First-principles data

Formula & Symmetry & Case & Theory & Calculated minimum direct band gap [eV] & expt. \\
\hline
BaMg2P2 & P-3m1 & - & r2SCANh & 2.639 & - \\
Al2GaN3 & I4/mmm & - & GGA-PBEsol & 3.421 & Al2GaN3 (alloy, P63mc): band gap = 4.87 eV (film, optical transmittance and reflectance) \\
HfPtSi & F-43m & - & PBE0@PBE & 3.422 & - \\
NaCl-type potassium iodide & - & P = 1 GPa & HSE06@PBE & 5.091 & KI (Fm-3m) at ambient pressure: band gap = 6.3 eV \\
SiGe & P3m1 & uniaxial [11-20] strain of +1.2% & GGA-PBE & 0.250 & - \\
ZrSiC2 & P3m1 & biaxially strained by -4.5% in the (0001) plane & r²SCAN & 0.288 & - \\
beta-quartz silica & - & biaxially strained by -3.6% in the (11-20) plane & PBE0@PBE & 8.512 & unstrained SiO2 (P42/mnm): optical gap = 8.75 eV (single crystal, 290 K, optical absorption threshold) \\
3C-SiC & F-43m & at 10 GPa & GGA-PBEsol & 4.504 & SiC (cubic, F-43m) at ambient pressure: smallest direct gap = 6.0 eV (300 K) \\
B4 magnesium selenide & - & - & PBE0 & 4.151 & MgSe (zinc blende, F-43m): band gap = 4.05 eV (300 K) \\
zinc-blende cadmium sulfide & - & biaxially strained by +3% in the (001) plane & LDA & 0.693 & unstrained CdS (zincblende, F-43m): band gap = 2.4 eV (300 K, direct) \\
Al3GaS6 & R3 & - & GW (G₀W₀@PBE) & 3.108 & - \\
α-cesium chloride & - & - & HSE06@PBE & 6.652 & band gap = 8.3 eV \\
NaCl-type calcium selenide & - & biaxially strained by +2.4% in the (001) plane & HSE06 & 4.071 & unstrained CaSe (Fm-3m): smallest direct gap = 4.9 eV (at an unstated temperature) \\
Cd3STe2 & I-4m2 & - & r²SCAN & 1.056 & - \\
wurtzite cadmium selenide & P63mc & - & GGA-PBEsol & 0.531 & band gap = 1.75 eV (hexagonal) \\
perovskite KZnF3 & Pm-3m & - & GW (G₀W₀@PBE) & 9.154 & - \\